Computed values

DFT (r2SCAN) predicts that BaTh(BO3)2 in R-3 has a volume of 15.0 Å³/atom.
r2SCAN+rVV10 gives Tl2SiF6 in Fm-3m a volume of 16.1 Å³/atom.
DFT (r2SCAN) gives As2 B1 Ga1 in P-4m2, no. 115 a volume of 18.0 Å³/atom.
DFT (r2SCAN) gives Er1 S2 in P-62m, no. 189 a volume of 19.7 Å³/atom.
rev-vdW-DF2 predicts that Br2 Li1 N2 Zr2 in R-3m, no. 166 has a volume of 17.3 Å³/atom.
DFT (r2SCAN) gives Re2 Ta1 in P-3m1, no. 164 a volume of 15.7 Å³/atom.
DFT (PBE) gives B4 Mn3 in Immm, no. 71 a volume of 8.0 Å³/atom. Measurements on it find a volume of 8.24 Å³/atom (diffraction).
DFT (PBE) predicts that In2ZrF6 in C2/c has a volume of 23.7 Å³/atom.
r2SCAN+rVV10 predicts that Bi1 Sb1 Sc2 in P4/mmm, no. 123 has a volume of 25.9 Å³/atom.
AM05 gives phi-AgIn2 in I4/mcm a volume of 21.8 Å³/atom. In the lab, it shows a volume of 22.17 Å³/atom (diffraction).
r2SCAN+D4 predicts that monoclinic GeP in C2/m has a volume of 21.5 Å³/atom. In the lab, it shows a volume of 20.75 Å³/atom (90 K, diffraction).
DFT (r2SCAN) predicts that Mg4SnTe2 in P3m1 has a volume of 30.9 Å³/atom.
DFT (r2SCAN) predicts that Ag1 Au1 H6 Rb2 in I4/mmm, no. 139 has a volume of 16.2 Å³/atom.
DFT (r2SCAN) predicts that C2 Mo1 Ta1 W1 in R3m, no. 160 has a volume of 12.0 Å³/atom.
PET-OMAD-S (machine-learned potential) gives Co2 Rh1 Ta1 in P4/mmm, no. 123 a volume of 12.5 Å³/atom.
hybrid DFT (HSE06) predicts that Cu2 S1 Se2 Si1 in Cc, no. 9 has a volume of 20.0 Å³/atom.
DFT (r2SCAN) predicts that Li2 Pt1 in P6/mmm, no. 191 has a volume of 13.3 Å³/atom. Measurements on Li2 Pt1 (P6/mmm) find a volume of 13.52 Å³/atom (diffraction).
r2SCAN+rVV10 gives K2Ga2Sb2O7 in P-3 a volume of 17.7 Å³/atom.
r2SCAN+D4 gives Ag1 Bi1 Sb1 Te4 in R3m, no. 160 a volume of 30.7 Å³/atom.
DFT (r2SCAN) predicts that Bi1 H1 Nb1 Te1 in R3m, no. 160 has a volume of 21.6 Å³/atom.
HSE06+D3 gives Al1 Hg1 In1 Te4 in I-4, no. 82 a volume of 31.7 Å³/atom.
DFT (PBEsol) predicts that hexagonal NbB2 (at p = 4 GPa) has a volume of 9.0 Å³/atom.
PET-OMat-S (machine-learned potential) gives ordered In0.5Al0.5N in R-3m, no. 166 ((0001)-plane biaxial strain: +2%) a volume of 11.1 Å³/atom.
DFT (r2SCAN) predicts that As1 Au1 Yb1 in P63mc, no. 186 (spin-restricted) has a volume of 21.6 Å³/atom.